Calculated properties

Crystal & Space group & System & observed & Functional & Fractional contribution of the wave-like channel to κ$_{ph}$ at T = 300 K from the BTE using a machine-learning potential (MLP) [%] & 4-phonon scattering normalised by total scattering for heat-transporting modes at 300 K (phonon Boltzmann equation, MLFF) [%] & Λ at κ$_{cum}$/κ$_L$ = 0.5 (MLP-based phonon BTE, 300 K) [nm] & a-axis lattice thermal conductivity at 300 K (BTE, machine-learned potential) [W/(m·K)] & Lattice contribution to the thermal conductivity along b at 300 K (Boltzmann transport, ML interatomic potential) [W/(m·K)] & c-axis lattice thermal conductivity at 300 K from the Boltzmann transport equation with a machine-learned potential [W/(m·K)] \\
\hline
YScTe2Se2 & P21/c & temperature: 300 & - & Boltzmann equation in PET-MAD, on a structure that the potential relaxed and DFT didn't & 31.83 & 12.3 & 2.1 & 0.70 & 0.42 & 0.76 \\
CaAs$_2$O$_6$ & P$\bar{3}$1m & temperature: 300 & - & Boltzmann equation in PET-MAD, on a structure that the potential relaxed and DFT didn't & 2.21 & 3.5 & 37.8 & 22.44 & 22.44 & 7.79 \\
Cu2InGaO4 & P-3m1 & temperature: 300 & - & Boltzmann equation in PET-MAD, on a structure that the potential relaxed and DFT didn't & 2.06 & 13.5 & 68.7 & 8.59 & 8.59 & 19.23 \\
CsCu$_4$InSnAs$_4$Se$_{12}$ & I$\bar{4}$ & temperature: 300 & - & Boltzmann equation in PET-MAD, on a structure that the potential relaxed and DFT didn't & 15.00 & 17.0 & 45.0 & 0.94 & 0.94 & 0.80 \\
ScAlCO & R-3m & temperature: 300 & - & Boltzmann equation in PET-MAD, on a structure that the potential relaxed and DFT didn't & 0.87 & 6.1 & 39.3 & 32.90 & 32.90 & 16.54 \\
Ru2GeSi & P21 & temperature: 300 & - & Boltzmann equation in PET-MAD, on a structure that the potential relaxed and DFT didn't & 2.00 & 8.0 & 32.8 & 6.43 & 6.72 & 6.52 \\
ZnInAl$_2$As$_3$Se & Pmm2 & temperature: 300 & - & Boltzmann equation in PET-MAD, on a structure that the potential relaxed and DFT didn't & 0.56 & 9.4 & 155.1 & 12.47 & 16.05 & 7.51 \\
BaCo$_2$O$_4$ & P2$_1$/m & temperature: 300 & - & Boltzmann equation in PET-MAD, on a structure that the potential relaxed and DFT didn't & 2.00 & 4.0 & 26.7 & 28.54 & 31.61 & 6.90 \\
Ag$_3$Cd$_3$Ga$_{11}$Te$_{20}$ & R3 & temperature: 300 & - & Boltzmann equation in PET-MAD, on a structure that the potential relaxed and DFT didn't & 32.02 & 22.4 & 51.8 & 0.35 & 0.35 & 0.40 \\
KY$_4$Hf$_2$N$_7$ & R$\bar{3}$m & temperature: 300 & - & Boltzmann equation in PET-MAD, on a structure that the potential relaxed and DFT didn't & 6.11 & 8.4 & 15.8 & 9.47 & 9.47 & 3.29 \\
Sc$_2$O$_3$ & Ia$\bar{3}$ & temperature: 300 & thermal conductivity 18 W/(m K) (single crystal, undoped), thermal conductivity 18 W/(m K) (295 K) & Boltzmann equation in PET-MAD, on a structure that the potential relaxed and DFT didn't & 9.44 & 2.4 & 72.5 & 12.63 & 12.63 & 12.63 \\
thortveitite (Sc$_2$Si$_2$O$_7$) & C2/m & temperature: 300 & thermal conductivity 9.3 W/(m K) (polycrystal, 295 K, steady-state thermoreflectance) & Boltzmann equation in PET-MAD, on a structure that the potential relaxed and DFT didn't & 4.29 & 11.2 & 36.4 & 9.78 & 8.84 & 10.67 \\
In7Te10 & R32 & temperature: 300, grain: 50 & - & Boltzmann equation in PET-OMat, on a structure that the potential relaxed and DFT didn't & 11.00 & 15.0 & 74.8 & 0.50 & 0.50 & 0.91 \\